- ordered HfCoIrIn0.5Al0.5 (space group P-4m2, tetragonal): r²SCAN V/N 16 A^3/atom
- In2Cu2BiSb (space group P-4m2, tetragonal), at 4 GPa: PET-MAD-S 1.6 (machine-learned potential) V/N 22 A^3/atom
- AcScTeO6 (space group P312, trigonal): SevenNet-0+D3(BJ) (machine-learned potential) V/N 15 A^3/atom
- TaMo3 (space group Fm-3m, cubic): HSE V/N 16 A^3/atom
- Nb2CP2 (space group C2/m, monoclinic): rVV10 V/N 14 A^3/atom
- CaZn2N2 (space group P-3m1): r²SCAN V/N 12 A^3/atom
- In4GeSe4 (space group Pa-3, cubic): r2SCAN+rVV10 V/N 28 A^3/atom
- Co2NbSi2 (space group I4/mmm, tetragonal), under biaxial strain of +0.8% in the (100) plane: mBEEF V/N 12 A^3/atom
- Pr2Zn5Pb (space group Cmcm, orthorhombic): r²SCAN V/N 21 A^3/atom [experiment: volume 21.17 Å³/atom (200 K, diffraction)]
- VSeF2 (space group P-1, triclinic): r2SCAN+U+rVV10 V/N 16 A^3/atom
- SrY4Ag5 (space group P4/mmm, tetragonal): HSE V/N 25 A^3/atom
- CuTa2S4 (space group P3m1, trigonal): optB86b-vdW V/N 18 A^3/atom
- ordered Ga0.375Al0.625P0.125As0.875 (space group R3m, rhombohedral), at 3 GPa: GGA-PBEsol V/N 22 A^3/atom
- Ta2Ru4CoNi (space group P4/mmm, tetragonal), -2% axial strain in the [001] direction: GGA-PBEsol V/N 13 A^3/atom
- Sr2SnPbBr8 (space group C2/m, monoclinic): LDA V/N 32 A^3/atom
- BaAuSn (space group P63/mmc, hexagonal): GGA-PBEsol V/N 31 A^3/atom
- Co5Ge3 (space group C2/c, monoclinic): r²SCAN V/N 12 A^3/atom
- BaHfBi2 (space group R-3m, rhombohedral), under biaxial strain of -1% in the (0001) plane: MS-PBEl V/N 33 A^3/atom
- Ba2AgAuSb2 (space group P-6m2): r2SCAN+rVV10 V/N 31 A^3/atom
- NaSrTiF6 (space group P212121, orthorhombic): r2SCAN+U V/N 15 A^3/atom
- TlV4O10 (space group C2/m): r²SCAN V/N 14 A^3/atom [experiment: volume 13.49 Å³/atom (diffraction)]
- YCN2F (space group Cmcm, orthorhombic): PET-OMAD-S (machine-learned potential) V/N 12 A^3/atom
- ScFe2C2 (space group Fddd): r²SCAN V/N 10 A^3/atom
- Mo2GaC MAX phase (space group P63/mmc): r2SCAN+rVV10 V/N 13 A^3/atom
- LaOBr (space group P4/nmm, tetragonal): optB88-vdW V/N 21 A^3/atom [experiment: volume 21.07 Å³/atom (diffraction)]
- FeRhAl2 (space group I4/mmm): r²SCAN V/N 13 A^3/atom
- NiAs-type TiTe, at 1.5 GPa: LDA V/N 20 A^3/atom [experiment: TiTe (P63/mmc) at ambient pressure: volume 20.34 Å³/atom (diffraction)]
- Ba2HgCrO6 (space group P-1, triclinic): r²SCAN V/N 18 A^3/atom
- BaYTe2 (space group R3m): r2SCAN+rVV10 V/N 35 A^3/atom
- epsilon-Ti2N: r²SCAN V/N 12 A^3/atom [experiment: volume 12.37 Å³/atom (diffraction)]
- chalcopyrite ZnSiP2 (space group I-42d, tetragonal), under biaxial strain of -0.8% in the (001) plane: HSE V/N 19 A^3/atom
- Mg3Mn2O6 (space group C2/m, monoclinic): r2SCAN+U V/N 10 A^3/atom